Q: What does PET-OMat-S (machine-learned potential) give for B4 V3 (space group Immm) (uniaxial strain ∥ [100]: +2%, transverse dimensions constant)?
A: The lowest zone-center optical phonon frequency (negative if imaginary) is 235.8 cm^-1.

Q: What does PBEsol give for Rh_Au in Au (space group Im-3m) (1/32 substitution)?
A: The substitution energy E_sub is 0.60 eV.

Task: estimate the r2SCAN result for Co2 Fe6 Ni1 Pt1 (space group P4mm).
Answer: DOS near EF (about ±0.2 eV) 0.491 states/eV per atom, spin polarisation in the vicinity of the Fermi level -51.87 % and highest spin moment of any atom 3.292 Bohr magnetons

Q: What does r2SCAN give for amorphous SnO2-Ga2O3-SiO2 (molar ratio 66.3:22.7:11) (remark: a learned potential made the glass)?
A: The zero-frequency dielectric constant is 13.106.

Q: What does HSE06 give for the (001) surface of ZnMn2F6 (space group P42/mnm) (ending in ZnF2 over MnF2, from the bulk band edges)?
A: The surface ionization potential is 6.76 eV.

Task: estimate the r²SCAN+rVV10 result for O3 Sn1 Ti1 (space group P2_1/m) ((010) biaxial strain, ε∥ = +2.4%, ε⊥ = 0) (remark: without LO-TO splitting).
Answer: maximum zone-center phonon frequency (no LO-TO splitting) 795 cm^-1
When unstrained O3 Sn1 Ti1 (R-3) is measured, the highest zone-centre phonon is 706 cm⁻¹ (powder, 300 K, Raman).

Task: estimate the a hybrid's calculation of manganese's light (HSE06 ΔSCF on r²SCAN+U's structure, scaled to measurement) result for MgGa2Se4 (space group I-4).
Answer: Mn²⁺ photoluminescence (PL) energy 2.11 eV

Task: estimate the r²SCAN with HSE06 band edges result for Zr_i in ordered Hf0.5Zr0.5O2 (space group P-1) (at the chemical potential limit most favorable to the defect) (remark: further charges may be stable).
Answer: formation energy (charge +4, Fermi level at VBM) -9.93 eV, formation energy (charge +3, Fermi level at VBM) -7.14 eV, formation energy (charge +2, Fermi level at VBM) -3.63 eV and formation energy (charge 0, Fermi level at VBM) 4.83 eV

Task: estimate the r2SCAN result for Al4 Fe1 Ni1 Y2 (space group Amm2).
Answer: Bader volume averaged over Y sites 16.2 Å³, Bader volume averaged over Fe sites 26.8 Å³, Bader volume averaged over Ni sites 26.6 Å³ and Bader volume averaged over Al sites 14.7 Å³

Task: estimate the r2SCAN result for Ga3 Ni1 (space group Pnma).
Answer: density of states at the Fermi level 0.28 per eV per atom

Q: What does r2SCAN give for neutral vanadium on the iron site in Fe2 Pt9 V1 (space group P4/mmm) (48-atom supercell)?
A: The DOS near EF (about ±0.4 eV) is 0.823 states/eV per atom, the spin polarisation in the vicinity of the Fermi level is 2.73 %, the net spin magnetisation per cell is 41.45 Bohr magnetons and the highest spin moment of any atom is 3.634 Bohr magnetons.

Task: estimate the v2-sregTM result for Ge2 Ni1 Pd1 Pt2 (space group P-4m2).
Answer: DOS near EF (about ±0.2 eV) 0.173 states/eV per atom